First-principles data

BiTeI on PtSe2; HSE06 with r2SCAN's spin-orbit shift; computed E_g(PtSe2) 1.74 eV; computed E_g(BiTeI) 1.17 eV
rhombohedral IrLa2Cl (space group R-3m); r2SCAN+rVV10; interband contribution to ε_2 at 3 eV 9.4; interband contribution to ε_2 at 5 eV 8.3
YCu (space group Pm-3m); DFT-PBEsol; K_0 78 GPa; vs observed: bulk modulus = 70.1 GPa (single crystal, from measured single-crystal elastic constants)
rhombohedral PtCa4O6 (space group R-3c); DFT-r2SCAN; rate of change of the top mode's frequency with pressure 5.0 cm-1/GPa; mode Grüneisen parameter γ of the highest optical phonon 0.95; min. Grüneisen γ (modes ≥ 50 cm-1) 0.61; elastic bulk modulus 118 GPa
monoclinic Nb2Lu2SiO9 (space group C2/m); DFT-HSE06; computed bandgap 0.91 eV
orthorhombic AlCu4Ca (space group Cmmm); DFT-r2SCAN; real part ε_1 of the complex permittivity for 633 nm light -13; imaginary relative permittivity (2nk) at 633 nm 6.7
CoTi4(PO4)6 (space group R-3), at 600 K; r2SCAN+U; κ_lat 1.8 W/(m K); isotope-pure lattice thermal conductivity (LTC) 1.8 W/(m K); κ_L at 100 nm grain size 1.7 W/(m K); lattice thermal diffusivity 0.62 mm²/s; constant-volume heat capacity 2.84 MJ/(m³ K); heat-capacity-weighted anharmonic phonon linewidth as a percentage of frequency 6.4
Na2PbCl6 (space group P-3m1); PET-OMat-S (machine-learned potential); softest optical mode frequency at q = 0 (negative if unstable) -62.88 1/cm
monoclinic PdP2O6 (space group C2/c), positive charge carriers (holes); HSE06+SOC (remark: The holes are so heavy that they may hop rather than move in bands, which the calculation assumes); largest ratio of power factor to scattering time at room temperature 13 ×10¹⁰ W/(m K² s); largest ratio of power factor to scattering time at 600 K 9.3 ×10¹⁰ W/(m K² s); largest ratio of power factor to scattering time at 900 K 7.1 ×10¹⁰ W/(m K² s)
orthorhombic Os2TcSb6 (space group Pnnm); DFT-r2SCAN; D_calc 10.18 g/cm³; cohesive energy E_c 4.25 eV/atom; electronic density of states at the Fermi level N(E_F) 0.07 per eV per atom
Na3TeO3F3 (space group R3); MACE-MPA-0+D3(BJ) (machine-learned potential); softest optical mode frequency at q = 0 (negative if unstable) 125.3 1/cm
hexagonal BiMgCs (space group P6_3/mmc), (0001) surface plane; r2SCAN+rVV10; specific surface energy 0.33 J m-2
CuC10N2H6I4Br2 (space group P-1); r2SCAN+rVV10 shifted to the HSE06 gap; computed onset energy in excess of the band gap E_g 0.28 eV; direct absorption edge (α = 10 μm⁻¹) 3.78 eV; coefficient of direct absorption for 589 nm light 0.00 per μm; theoretical maximum power conversion efficiency of a 0.5 μm thick solar cell from direct absorption 6.9 %
Cr3Ru13Si16 (space group R3), double counting: fixed, bands: pbesol, kelvin: 600; PBEsol+DMFT at 600 K with a fixed double counting; smaller of the magnetic-ion shares of the valence and conduction band edge states in DMFT, taken as 0 when no gap exists or a wide band sets it 0.00 %
monoclinic Ba3NF3 (space group P2_1/m), lanthanum at the barium position, at (0.08, 0.25, 0.37) on a 2e lattice site; DFT-HSE06; ε(+1/0) − E_v 2.26 eV; E_c − ε(+1/0) 0.01 eV
monoclinic CuScO2 (space group C2/m); DFT-r2SCAN; volume 12.7 Å3/atom; vs observed: CuScO2 (P63/mmc): volume = 12.78 Å³/atom (11 K, diffraction)